Simulation summary

| Crystal | Space group | System | Theory | Calculated band gap [eV] | observed |
|---|---|---|---|---|---|
| B20 manganese monogermanide | - | uniaxially strained by -3% along [001] | HSE | 0.00 | unstrained MnGe (P213): band gap = 0 eV (a metal, no gap) |
| SrHfZr2N4 | R3m | - | HSE | 0.00 | - |
| La2Ni4InAl | P-3m1 | - | r²SCAN | 0.00 | - |
| Bi2AlCrO6 | R3 | - | HSE | 3.68 | - |